Simulation summary

an estimate of Ce³⁺'s light (PBEsol ΔSCF and a learned potential's force constants) predicts that GdNa$_2$KBr$_6$ [R3, #146] has a predicted Stokes shift ΔS of the Ce³⁺ activator of 0.12 eV and an estimated FWHM of each of the two Ce³⁺ emission bands at room temperature of 134 meV.